Calculated properties

At the HSE level, monoclinic Na2LuYO4 (C2/c) shows a calculated E_g of 5.73 eV.
At the r²SCAN level, Na5PbSb (Cm) shows an atomic volume of 27.4 Å3/atom.
At the r²SCAN+D4 level, monoclinic Bi(TeO3)F (P2_1) shows an atomic volume of 15.3 Å3/atom.
At the r²SCAN level, cubic cobalt monoxide (Fm-3m) shows a maximum local magnetic moment of 2.51 μB and a saturation magnetic polarisation J_s of 0.00 T. In the lab, CoO (Fm-3m) shows an ordered moment of 3.8 μB (NaCl type, for Co, extrapolated to 0 K).
At the r²SCAN+rVV10 level, triclinic Ni2Mn3V3O12 (P1) shows a magnetization M of 0.00 Bohr magnetons per atom.
According to HSE06@PBE, orthorhombic cadmium(II) sulfide (Cmc2_1) has a calculated E_g of 2.11 eV. Experiment gives CdS (greenockite, P63mc) a band gap of 2.4 eV.
According to r²SCAN, rhombohedral Na8ZrO6 (R-3) has a calculated density of 3.21 g/cc, a decomposition energy (negative if stable) of 51 meV atom⁻¹ and an E_coh of 3.98 eV atom⁻¹.
At the GGA-PBEsol level, AuCu2In (P3m1) (on the lattice of AuAg2In) shows a (ρλ)_c of 12.95 10⁻¹⁶ Ω m².
According to r²SCAN, trigonal uranyl sulfate (P3_1) has a formation energy of -2.31 eV atom⁻¹. Experimentally, UO2(SO4) (phase not stated) has a formation enthalpy of -1845.1 kJ/mol (298.15 K).
At the r²SCAN level, trigonal lithium fluoroborate (P3_121) shows a calculated density of 2.13 g/cc, a decomposition energy (negative if stable) of 5 meV atom⁻¹ and an E_coh of 5.05 eV atom⁻¹. Experimentally, LiBF4 (P3121) has a density of 1.967 g/cm³.
At the r²SCAN+U+rVV10 level, trigonal VReBr6 (P-31m) shows a calculated E_g^dir of 0.97 eV.
At the r²SCAN level, RbScO2 (P63/mmc) shows an atomic volume of 14.6 Å3/atom. Measurements on it find a volume of 14.63 Å³/atom (diffraction).